{"formula": "Cl6CrMgRb", "sg": "P312", "xc": "HSE06", "calculated Eg (direct) [eV]": 4.18}
{"formula": "F6LiPdSr", "sg": "C2", "xc": "HSE06", "calculated Eg (direct) [eV]": 2.65}
{"formula": "Cu3K3S7Th2", "sg": "Cmcm", "experiment": "optical gap = 2.49 eV (at an unstated temperature, by optical spectroscopy)", "xc": "SCAN", "calculated Eg (direct) [eV]": 1.61}
{"formula": "Br6HgPd", "sg": "C2/m", "xc": "HSE06", "calculated Eg (direct) [eV]": 1.32, "calculated band gap in the presence of spin-orbit coupling [eV]": 1.10, "calculated lowest direct bandgap including spin-orbit interaction [eV]": 1.22}
{"formula": "rock salt lithium bromide", "sg": "Fm-3m", "case": "on the r2SCAN structure", "experiment": "band gap = 7.6 eV", "xc": "G0W0 from PBE", "calculated Eg (direct) [eV]": 7.36}
{"formula": "O6PaPbW", "sg": "P-31c", "xc": "HSE06", "calculated Eg (direct) [eV]": 1.09}
{"formula": "AsCaCo", "sg": "P4/nmm", "xc": "r²SCAN", "calculated Eg (direct) [eV]": 0.42}
{"formula": "ordered TlBr0.2Cl0.8", "sg": "R-3m", "xc": "r2SCAN+rVV10", "calculated Eg (direct) [eV]": 2.43, "calculated band gap in the presence of spin-orbit coupling [eV]": 2.20}